Calculated properties

La2YSn (P4/mmm, #123) was studied in DFT (r2SCAN), where its calculated bandgap energy equals 0.00 eV. Within hybrid DFT (HSE06), Ba4SnC3 (P21/m, #11) is found to have a calculated bandgap energy of 0.14 eV. KIrBeH6 (P312, #149) was studied in hybrid DFT (HSE06), where its calculated bandgap energy equals 3.44 eV. Li4Ba3Cu2Ge2SiS12 (C2, #5) was studied in hybrid DFT (HSE06), where its calculated bandgap energy equals 3.17 eV. Within HSE06+D3, ScSbS3 (P21/m, #11) is found to have a calculated bandgap energy of 1.33 eV. BaAc3Fe4O12 (Amm2, #38) was studied in hybrid DFT (HSE06), where its calculated bandgap energy equals 0.00 eV. Within hybrid DFT (HSE06), B37N35 (P3m1, #156) is found to have a calculated bandgap energy of 2.36 eV. Within hybrid DFT (HSE06), Ra3SrSn2O6 (P-3m1, #164) is found to have a calculated bandgap energy of 2.63 eV. Cd2Mg5Te7 (R3m, #160) was studied in AM05, where its calculated bandgap energy equals 1.63 eV. Within hybrid DFT (HSE06), CsCl-type PdIn (+1% biaxial strain in the (111) plane) is found to have a calculated bandgap energy of 0.00 eV. Experiment gives unstrained PdIn (B2, Pm-3m) a band gap of 0 eV (a metal, no gap). Within hybrid DFT (HSE06), SrHgSi (P63/mmc, #194) (+0.8% uniaxial strain along [0001]) is found to have a calculated bandgap energy of 0.00 eV. Within HISS, CuNiO2 (Pmmm, #47) (+0.5% uniaxial strain along [010]) is found to have a calculated bandgap energy of 0.00 eV. As measured, CuNiO2 (phase not stated) has a band gap of 2.4 eV (sol-gel film on p-Si). Within DFT (r2SCAN), Pd5Pt6Al (Cmmm, #65) is found to have a calculated bandgap energy of 0.00 eV. C5H7Cl3N2O (P21/c, #14) was studied in hybrid DFT (HSE06), where its calculated bandgap energy equals 3.42 eV. Rh3Se8 (R-3) was studied in DFT (r2SCAN), where its calculated bandgap energy equals 0.00 eV. MgPb2Ge2S5 (R3m) was studied in GW (G₀W₀@PBEsol), where its calculated bandgap energy equals 0.33 eV. K8As2Te (R-3m, #166) was studied in hybrid DFT (HSE06), where its calculated bandgap energy equals 0.96 eV. Within WC, Sc2Pd2Zn (Immm, #71) is found to have a calculated bandgap energy of 0.00 eV. Within hybrid DFT (HSE06), Pd2B (Pnnm, #58) is found to have a calculated bandgap energy of 0.00 eV. Within hybrid DFT (HSE06), C10H16O5 (P1) is found to have a calculated bandgap energy of 7.07 eV. GaS (R-3m) (at 2 GPa) was studied in r2SCANh, where its calculated bandgap energy equals 2.29 eV. In experiments on GaS (3-layer polytype, R-3m), the band gap is 2.55 eV (film, room-temperature photoluminescence). Within hybrid DFT (HSE06), KNa5AlAs3 (C2/m, #12) is found to have a calculated bandgap energy of 1.30 eV. rhodium(III) oxide(II) was studied in hybrid DFT (HSE06), where its calculated bandgap energy equals 2.54 eV. As measured, Rh2O3 (I, R-3c) has a band gap of 1.4 eV. Within DFT (r2SCAN), Sc2Ir6B (Fm-3m, #225) is found to have a calculated bandgap energy of 0.00 eV. Within hybrid DFT (HSE06), SrMn6O11 (Cmc21, #36) is found to have a calculated bandgap energy of 1.62 eV. Sc4SbTe3 (I4/mmm, #139) was studied in DFT (r2SCAN), where its calculated bandgap energy equals 0.00 eV. Within r2SCAN+rVV10, SbSeS5 (P1, #1) is found to have a calculated bandgap energy of 1.78 eV. Within rev-vdW-DF2, IrPt (I41/amd, #141) is found to have a calculated bandgap energy of 0.00 eV. NaCuSc2Cl8 (P-1, #2) was studied in hybrid DFT (HSE06), where its calculated bandgap energy equals 2.55 eV. BaLa2Ga3 (P4/mmm) (on the lattice of CaLa2Ga3) was studied in OFR2, where its calculated bandgap energy equals 0.00 eV. Within HSE06+D3(BJ), SbAsS2F2 (Pmn21, #31) is found to have a calculated bandgap energy of 2.06 eV. Within hybrid DFT (HSE06), Mn2PdS4 (Fd-3m, #227) is found to have a calculated bandgap energy of 0.00 eV.